crystal & symmetry & case & theory & remark & result & experiment \\
\hline
CaSnZnSb2 & #36 & - & PET-MAD-S 1.6 (machine-learned potential) & doubtful: it relaxed to a cell whose proportions differ from the given one's by over 8%; without LO-TO splitting & top zone-centre optical mode 162 cm^-1 & - \\
zinc blende InN & - & carbon substitutional on nitrogen & r²SCAN with HSE06 band edges & further charges may be stable & number of singly occupied orbitals in the 0 charge state 1 & - \\
Ga2HfSe4 & #160 & - & r2SCAN meta-GGA & - & magnetization M 0.00 μB/atom & - \\
ordered BeSn0.5Si0.5P2 & #82 & at 300 kelvin & r2SCAN meta-GGA & - & κ_L along a in a single 100 nm grain 13 W/m·K; intragranular κ_lat along the b axis (grain size 100 nm) 13 W/m·K; intragranular κ_lat along the c axis (grain size 100 nm) 9.4 W/m·K & - \\
Sb3AsTe6 & R3m & - & G0W0@r²SCAN & - & calculated G₀W₀ gap 0.41 eV & - \\
Sc6Zr3SO2 & #12 & +6.75% shear, axes [001] and [010] & r2SCAN meta-GGA & - & electronic DOS in a window of about ±0.4 eV centered on the Fermi energy 0.858 states/eV per atom; strain energy 12.55 meV/atom; σ_shear 3.085 GPa & - \\
Ba3AcIr2O9 & #194 & 193Ir Mössbauer effect & r2SCAN meta-GGA & - & iridium isomer shift referenced to metallic iridium -0.30 mm/s & - \\
Rb2TcCl5F & #107 & - & r²SCAN+rVV10 & - & magnetization M 0.00 μB/atom & - \\
Y2ScInS6 & #146 & indium-on-scandium antisite, under the most favorable growth conditions for the defect & r²SCAN with HSE06 band edges & further charges may be stable & formation energy E_f of the defect with charge 0 for a Fermi level at the top of the valence band 0.04 eV & - \\
SnSiO3 & #148 & hole carriers & r²SCAN with spin–orbit coupling & - & Seebeck coefficient at 900 K and a carrier concentration of 1e+18 cm⁻³ 535 uV/K; Seebeck coefficient at 900 K and a carrier concentration of 1e+19 cm⁻³ 338 uV/K; Seebeck coefficient at 900 K and a carrier concentration of 1e+20 cm⁻³ 158 uV/K & - \\
Ni3CuAl2 & #156 & +2.4% (11-20) biaxial strain & r2SCAN meta-GGA & - & lattice constant a 2.672 Å; length of lattice vector c 12.06 Å; ρ_calc 6.678 g/cm³; nearest-neighbor distance averaged over all atoms 2.478 Å; shortest Ni–neighbor distance in the first coordination shell 2.459 Å; maximum first-shell Ni–neighbour separation r_max 2.672 Å & - \\
P4/nmm Bi2OS2(001) on F-43m GaSb(100) & - & - & r²SCAN+rVV10 with HSE06 band edges & - & valence band offset ΔE_v (positive if lower in GaSb) -1.53 eV; conduction band offset ΔE_c (positive if lower in GaSb) -1.21 eV & - \\
Tl3BSe3 & #11 & - & r²SCAN and r²SCAN+rVV10 & - & static dielectric constant 26.5 & - \\
MnZnF4 & P21/c & - & HSE06 hybrid DFT & not the ground state & formation energy from the elements -2.71 eV/atom & - \\
ordered MgS0.5Te0.5 & #122 & - & SCAN & - & calculated band-gap energy 3.09 eV & - \\
KCuZrTe2Se & #63 & - & r²SCAN+rVV10 & - & average QTAIM atomic volume of K 20.7 Å^3; average QTAIM atomic volume of Cu 14.6 Å^3; average QTAIM atomic volume of Zr 14.5 Å^3; average QTAIM atomic volume of Te 40.3 Å^3; average QTAIM atomic volume of Se 29.8 Å^3 & - \\
Cs2NaVO4 & #11 & - & r2SCAN meta-GGA & - & m*_DOS (electrons) 4.9 mₑ; electron effective density of states (Nc) at 300 K 2.7e+20 cm⁻³; energy separation to the next conduction band 0.00 eV; effective mass of a hole (m*_h) 8.2 mₑ; m*_DOS,h 14 mₑ; 300 K effective density of valence-band states N_V 1.3e+21 cm⁻³ & - \\
ordered Ge0.5Sn0.5S1.5Te0.5 & #156 & -0.5% (0001) biaxial strain & HSE06+D3(BJ) & - & average volume per atom 21.6 Å3/atom & - \\
HfZrTiNi4As4 & #6 & - & r2SCAN meta-GGA & - & hafnium 5d occupation number per atom 3.2; DOS-weighted average of E − E_F over occupied Hf 5d states -3.40 eV; zirconium 4d occupation number per atom 3.2; DOS-weighted average of E − E_F over occupied Zr 4d states -3.12 eV; titanium 3d occupation number per atom 3.0; DOS-weighted average of E − E_F over occupied Ti 3d states -2.29 eV & - \\
Yb(OH)2Cl & #62 & - & r²SCAN+rVV10 and HSE06 & - & static dielectric constant 10.2 & - \\
Sc3Pt4Zn4 & Immm & - & r2SCAN meta-GGA & - & unscreened free-carrier plasma energy ħω_p 3.95 eV; minimum unscreened ħω_p over polarizations 3.25 eV; lowest volume plasmon energy E_p 11.38 eV; plasmonic quality factor −ε_1/ε_2 at 633 nm 0.41; total solar absorptance of an opaque surface 36 %; daylight transmission at 10 nm thickness 25 % & - \\
GaB2P2Sb & #156 & - & DFT-LDA & - & calculated direct band gap 0.467 eV & - \\
α-NiMoO4 & #12 & - & r2SCAN meta-GGA & - & calculated band-gap energy 2.48 eV & band gap = 2.35 eV (monoclinic alpha-NiMoO4, powder, UV-Vis absorption) \\
a-B27N13Si60 (density 2.103 g/cm³) & - & - & r²SCAN+rVV10 & a learned potential made the glass & pressure -4.1 GPa & - \\
Sc2AsO & R-3m & - & r2SCAN meta-GGA & - & ρ_ab (phonon-limited, 300 K) 103.8 micro-ohm cm; e-ph resistivity at 300 K (I ∥ c) 72.98 micro-ohm cm; e-ph coupling constant 1.218; electronic mean free path ℓ at 300 K 1.750 nm & - \\
cubic GaP & - & - & r²SCAN, harmonic & - & highest zone-center phonon frequency with LO-TO splitting 397 cm^-1; Γ-point TO mode frequency 360 cm^-1 & zone-centre LO phonon = 50.2 meV, or 405 cm⁻¹ (Raman scattering), zone-centre TO phonon = 366 cm⁻¹ (table mostly at 300 K) \\
Ni3C (10-14) covered by hexagonal NbN (10-11) & - & - & r²SCAN+rVV10 & - & work of separation W_sep 4.69 J/m^2; shortest distance across the interface 1.92 Å; interfacial contact potential -0.897 eV & - \\
BiIn2S4 & #126 & at 600 kelvin & r²SCAN+rVV10 & - & lattice heat conductivity 1.1 W/m·K; κ_L (isotopically pure) 1.1 W/m·K; phonon thermal conductivity for a grain size of 100 nm 0.94 W/m·K; thermal diffusivity of the lattice 0.75 mm²/s; constant-volume heat capacity 1.50 MJ/(m³ K); heat-capacity-weighted anharmonic phonon linewidth as a percentage of frequency 7.3 & - \\
MnSnGeO6 & #102 & - & r²SCAN with spin–orbit coupling & - & MAE per unit volume -0.13 MJ/m³; magnetic anisotropy energy (MAE) -0.072 meV per magnetic atom; magnetization due to electron spin 0.38 T & - \\
PdPtBr6 & #162 & - & r²SCAN+rVV10 & - & average QTAIM atomic volume of Pd 16.7 Å^3; average QTAIM atomic volume of Pt 15.8 Å^3; average QTAIM atomic volume of Br 32.2 Å^3 & - \\
WMo2Te2Se4 & #156 & - & r²SCAN+rVV10 & - & E above hull 39 meV/atom; crystal binding energy relative to isolated atoms 4.54 eV/atom; ρ_calc 7.64 g/cm³; E_form (SOC) -0.508 eV/atom & - \\
Sr2MgAg3Ge4 & #115 & - & r2SCAN meta-GGA & - & formation energy from the elements -0.34 eV/atom & - \\